Calculated properties

AuGaS2 in I-42d, no. 122 by r²SCAN shifted to the HSE06 gap → calculated onset above band gap 0.07 eV, onset of direct absorption at 10 per μm 2.61 eV, direct absorption at 589 nm 6.6 per μm, efficiency of an ideal solar cell 0.5 μm thick by direct absorption 28.7 %
LaMg4Zn2 in Cmmm, no. 65 by r²SCAN → interband ε2 (0.5 eV) 82, interband ε2 (0.75 eV) 52, interband ε2 (1 eV) 33, interband ε2 (1.25 eV) 24, interband ε2 (1.5 eV) 27, interband ε2 (2 eV) 20
CaZnF4 in Cmc2_1, no. 36 by r²SCAN → volume 13 Å³ per atom [experiment: CaZnF4 (I41/a): volume = 13.00 Å³/atom (diffraction)]
K2ScP2S7 in P-1, no. 2 by r²SCAN+rVV10 → bulk modulus 25 GPa
BaSrGa2F10 in Imm2, no. 44 by SevenNet-l3i5 (machine-learned potential) → formation energy -3.1 eV per atom
MgCrIr2 in P4/mmm, no. 123 by r²SCAN → elastic constant (C11) 291 GPa, elastic constant (C12) 169 GPa, elastic constant (C13) 137 GPa, elastic constant (C33) 277 GPa, elastic constant (C44) 151 GPa, elastic constant (C66) 146 GPa
In2BiSe in P4/mmm, no. 123 by HSE → calculated band gap 0.0 eV
Nb3V3C5N in P4/mmm, no. 123 by HSE → volume 10 Å³ per atom
MnCoZn2 in P4mm, no. 99, neutral Zn-on-Mn antisite, 32-site supercell, all Δμ = 0 relative to the elemental phases by SevenNet-0 (machine-learned potential) → formation energy -0.1 eV
KGaZrBr6 in P-31c, no. 163 by r²SCAN+rVV10 → distance to the next valence band 0.00 eV
SrCa3Pb2Te6 in C2/m, no. 12 by r²SCAN+rVV10 → volume 34 Å³ per atom
MoSSe in Cm, no. 8, under biaxial strain of +0.75% in the (100) plane by CHGNet 0.3.0+D3(BJ) (machine-learned potential) → lowest optical phonon at the zone centre (negative if imaginary) 105.7 cm⁻¹
osmium diantimonide in Pnnm, no. 58, for T = 600 K by r²SCAN → frequency below which heat is carried (50%) 79 cm-1, frequency below which heat is carried (90%) 156 cm-1
HfZrS2Se2 in Cm, no. 8, two-dimensional crystal, 1 ML by HSE06+D3 → cleavage energy 0.2 J/m²
Au4In2SnBi in Fmmm by r²SCAN → interband ε2 (3 eV) 5.5, interband ε2 (5 eV) 3.3
calcium chromate in I4_1/amd, no. 141, substitutional C impurity at the O site, growth conditions giving the lowest defect formation energy by r²SCAN with HSE06 band edges (remark: further charges may be stable) → formation energy with Fermi level in mid gap 6.58 eV